| compound | symmetry | case | measured | theory | result |
|---|---|---|---|---|---|
| ZnLi4P2 | Pmm2, #25 | - | - | a learned potential, quasi-harmonic to first order, at constant pressure, on a structure that the potential relaxed and DFT didn't | heat capacity at constant pressure at 300 K by a learned potential 154.0 J/(mol K) |
| NaSiBO4 | P63, #173 | - | - | a learned potential, harmonic, on a structure that the potential relaxed and DFT didn't | ratio of the lowest phonon gap's upper edge to its lower (1 if there is no gap) by a learned potential 1.21; zero-point energy by a learned potential 102.9 meV per atom; vibrational entropy at 298 K by a learned potential 98.7 J/(mol K) |
| zinc-blende ZnS | - | - | linear thermal expansion coefficient = 6.6 10⁻⁶/K (zinc blende, 298 K), Grüneisen parameter = -0.14 (zincblende, low-temperature limit, from thermal expansion), heat capacity = 45.8 J/(mol K) (sphalerite, 293 K), standard entropy = 57.7 J/(mol K) (298 K, more stable of two crystalline forms) | PET-OMAD-S (machine-learned potential) | mean linear thermal expansion coefficient at 300 K 6.243 10⁻⁶/K; mean Grüneisen parameter at 300 K 0.731; heat capacity at constant pressure at 300 K 45.22 J/(mol K); entropy at 298.15 K 58.96 J/(mol K) |
| AlZn2SbN4 | Pc, #7 | element: Sb | - | a learned potential, harmonic, at constant volume, on a structure that the potential relaxed and DFT didn't | harmonic heat capacity at 298 K by a learned potential 140.8 J/(mol K) |
| BiAg3S3 | P-1, #2 | - | - | PET-MAD, harmonic, on a structure that the potential relaxed and DFT didn't | ratio of the lowest phonon gap's upper edge to its lower (1 if there is no gap) by a learned potential 1.12; zero-point energy by a learned potential 24.5 meV per atom; vibrational entropy at 298 K by a learned potential 310.8 J/(mol K) |
| rock-salt tin monophosphide (SnP) | - | - | - | PBEsol, harmonic | ratio of the lowest phonon gap's upper edge to its lower (1 if there is no gap) by PBEsol 1; zero-point energy by PBEsol 28.9 meV per atom; vibrational entropy at 298 K by PBEsol 70.6 J/(mol K); harmonic heat capacity at 298 K by PBEsol 47.2 J/(mol K) |
| RhLaP | P63/mmc, #194 | - | - | PBEsol, quasi-harmonic to first order, at constant pressure, with the electrons' part, if any | heat capacity at constant pressure at 300 K by PBEsol 72.9 J/(mol K) |
| SnBiAgSe3 | P3m1, #156 | element: Ag | - | PBEsol, harmonic | ratio of the lowest phonon gap's upper edge to its lower (1 if there is no gap) by PBEsol 1; zero-point energy by PBEsol 17.1 meV per atom; vibrational entropy at 298 K by PBEsol 284.4 J/(mol K); mean frequency of Ag's vibrations by PBEsol 72 cm⁻¹; mean force constant of Ag by PBEsol 36 N/m; root-mean-square displacement of Ag along one axis at 0 K by PBEsol 0.0494 Å |
| LuAgSe2 | P-3m1 | - | - | r2SCAN+rVV10, harmonic, at constant volume | harmonic heat capacity at 298 K by r2SCAN 96.8 J/(mol K) |
| potassium tetrafluorobromate (KBrF4) | I4/mcm, #140 | - | - | PBEsol | lowest optical phonon at the zone centre (negative if imaginary) 68.93 cm⁻¹; mean linear thermal expansion coefficient at 300 K 42.07 10⁻⁶/K; mean Grüneisen parameter at 300 K 1.329; heat capacity at constant pressure at 300 K 139.80 J/(mol K); entropy at 298.15 K 193.50 J/(mol K) |
| AlBaGe | P63/mmc, #194 | - | - | r2SCAN+rVV10, harmonic, at constant volume | harmonic heat capacity at 298 K by r2SCAN 70.5 J/(mol K) |
| silicon diphosphide (SiP2) | Pmc21, #26 | - | - | a learned potential, quasi-harmonic to first order, at constant pressure, on a structure that the potential relaxed and DFT didn't | heat capacity at constant pressure at 300 K by a learned potential 60.3 J/(mol K) |
| 2H-copper gallium oxide (CuGaO2) | P63/mmc, #194 | - | - | PET-OMAD-S (machine-learned potential) | lowest optical phonon at the zone centre (negative if imaginary) 46.53 cm⁻¹; mean linear thermal expansion coefficient at 300 K 7.174 10⁻⁶/K; thermal expansion coefficient across the c axis at 300 K 11.20 10⁻⁶/K; thermal expansion coefficient along the c axis at 300 K -0.886 10⁻⁶/K; mean Grüneisen parameter at 300 K 1.112; heat capacity at constant pressure at 300 K 78.64 J/(mol K) |
| Sc2HfZrN4 | P4/mmm | - | - | PBEsol, harmonic | ratio of the lowest phonon gap's upper edge to its lower (1 if there is no gap) by PBEsol 1.1; zero-point energy by PBEsol 67.5 meV per atom; vibrational entropy at 298 K by PBEsol 136.0 J/(mol K); harmonic heat capacity at 298 K by PBEsol 152.0 J/(mol K) |
| tantalum phosphide (TaP) | I41md, #109 | under an applied pressure of 8 GPa | - | PBEsol | lowest optical phonon at the zone centre (negative if imaginary) 150.0 cm⁻¹; mean linear thermal expansion coefficient at 300 K 4.279 10⁻⁶/K; mean Grüneisen parameter at 300 K 1.360; heat capacity at constant pressure at 300 K 42.64 J/(mol K); entropy at 298.15 K 46.04 J/(mol K) |
| HgAu2As2 | Cmcm, #63 | temperature: 600 | - | self-consistent phonons (a learned potential corrected by r2SCAN+rVV10, on DFT's structure as the potential relaxed it when warm) | vibrational entropy at 600 K by SCPH in a potential corrected to r2SCAN 317.0 J/(mol K) |
| beryllium telluride (BeTe) | F-43m, #216 | under an applied pressure of 2 GPa | BeTe (F-43m) at ambient pressure: linear thermal expansion coefficient = 7.66 10⁻⁶/K (300 K, handbook value) | PET-OMAD-S (machine-learned potential) | mean linear thermal expansion coefficient at 300 K 5.972 10⁻⁶/K; mean Grüneisen parameter at 300 K 0.759; heat capacity at constant pressure at 300 K 40.64 J/(mol K); entropy at 298.15 K 52.30 J/(mol K) |
| AlB2-type tantalum diboride (TaB2) | - | - | standard entropy = 46 J/(mol K) (hexagonal, 298 K) | PBEsol | entropy at 298.15 K 47.64 J/(mol K) |
| S3O4Cl6 | C2, #5 | - | - | PET-MAD, harmonic (on a structure that the potential relaxed and DFT didn't) | ratio of the lowest phonon gap's upper edge to its lower (1 if there is no gap) by a learned potential 1.06; zero-point energy by a learned potential 59.3 meV per atom; vibrational entropy at 298 K by a learned potential 380 J/(mol K); harmonic heat capacity at 298 K by a learned potential 257 J/(mol K) |
| Li7Cr2O6F3 | C2/m | - | - | harmonic phonons (r2SCAN+U, with PBEsol+U's Born charges) | vibrational entropy at 298 K by r2SCAN+U 275 J/(mol K); lowest phonon among the waves that double the cell (negative if imaginary) by r2SCAN+U 43 cm⁻¹; ratio of the lowest phonon gap's upper edge to its lower (1 if there is no gap) by r2SCAN+U 1; highest phonon at Γ without the LO shift by r2SCAN+U 735 cm⁻¹; most imaginary phonon (negative, or 0 if there is none) by r2SCAN+U 0 cm⁻¹; lowest optical phonon at Γ (negative if imaginary) by r2SCAN+U 81 cm⁻¹ |
| rhodium aluminide (RhAl) | R-3m, #166 | - | - | PBEsol | mean linear thermal expansion coefficient at 300 K 8.667 10⁻⁶/K; mean Grüneisen parameter at 300 K 1.960; heat capacity at constant pressure at 300 K 45.44 J/(mol K); entropy at 298.15 K 50.56 J/(mol K) |
| LuCuS2 | P3m1 | - | - | r2SCAN, harmonic | ratio of the lowest phonon gap's upper edge to its lower (1 if there is no gap) by r2SCAN 1.1; zero-point energy by r2SCAN 34.3 meV per atom; vibrational entropy at 298 K by r2SCAN 131.6 J/(mol K) |
| trinickel silicide (Ni3Si) | Pm-3m, #221 | - | linear thermal expansion coefficient = 9 10⁻⁶/K (293 to 643 K) | PBEsol | lowest optical phonon at the zone centre (negative if imaginary) 208.9 cm⁻¹; mean linear thermal expansion coefficient at 300 K 10.70 10⁻⁶/K; mean Grüneisen parameter at 300 K 2.112; heat capacity at constant pressure at 300 K 92.44 J/(mol K); entropy at 298.15 K 100.76 J/(mol K) |
| pyrite-type ruthenium diselenide (RuSe2) | - | - | linear thermal expansion coefficient = 8.87 10⁻⁶/K (powder, 298 K, X-ray diffraction), heat capacity = 69.96 J/(mol K) (powder, 298.15 K, adiabatic calorimetry), standard entropy = 81.6 J/(mol K) (pyrite type, 298 K) | PET-OMAD-S (machine-learned potential) | lowest optical phonon at the zone centre (negative if imaginary) 131.4 cm⁻¹; mean linear thermal expansion coefficient at 300 K 8.339 10⁻⁶/K; mean Grüneisen parameter at 300 K 1.637; heat capacity at constant pressure at 300 K 69.57 J/(mol K); entropy at 298.15 K 81.81 J/(mol K) |